{"formula": "Ta4C3N", "sg": "Pm-3m", "xc": "DFT (r2SCAN)", "crystal density [g/cm³]": 14.63, "E_compound − E_competing phases [meV/atom]": 81, "atomization energy per atom [eV per atom]": 8.21, "density of states at the Fermi level [per eV per atom]": 0.33}
{"formula": "zinc-blende CoSe", "xc": "r²SCAN+rVV10", "crystal density [g/cm³]": 5.54, "atomization energy per atom [eV per atom]": 4.12, "observed": "CoSe (P63/mmc): cohesive energy = 721 kJ/mol (heats of formation); CoSe (hexagonal, P63/mmc): density = 7.65 g/cm³ (298 K)"}
{"formula": "W₆Ta₃Na₂H₁₁", "sg": "Imm2", "xc": "DFT (r2SCAN)", "crystal density [g/cm³]": 12.34, "atomization energy per atom [eV per atom]": 4.56, "density of states at the Fermi level [per eV per atom]": 0.20}
{"formula": "ordered Ga₀.₇₅Al₀.₂₅N", "sg": "Pm", "case": "-2.25% biaxial strain in the (001) plane, other dimensions held", "xc": "GW (G0W0 from PBE)", "calculated lowest direct band-gap energy E_dir [eV]": 4.065, "observed": "Ga0.75Al0.25N (alloy, P63mc): band gap = 3.95 eV (film, 106 nm, 300 K, spectroscopic ellipsometry)"}
{"formula": "γ-HMnO₂", "sg": "P2₁/c", "case": "neutral V_H, 32-atom cell, from the pure elements", "xc": "DFT-PBEsol", "remark": "doubtful", "defect formation energy [eV]": 1.11}
{"formula": "Si₁₂O₂₃", "sg": "P1", "xc": "DFT (r2SCAN)", "magnetic moment per atom [Bohr magnetons per atom]": 0.00}
{"formula": "NbZrC₂", "sg": "R3̄m", "xc": "DFT (r2SCAN)", "magnetic moment per atom [Bohr magnetons per atom]": 0.00}
{"formula": "AlNbWC", "sg": "P6̄m2", "xc": "DFT (r2SCAN)", "lowest zone-centre optic mode frequency (negative when imaginary) [cm⁻¹]": 67.91, "phonon-limited in-plane resistivity ρ_ab at 300 K [μΩ cm]": 17.26, "phonon resistivity ρ_ph parallel to c at T = 300 K [μΩ cm]": 54.13, "dimensionless electron–phonon coupling λ_el-ph": 0.411, "electron mean free path at 300 K [nm]": 7.071}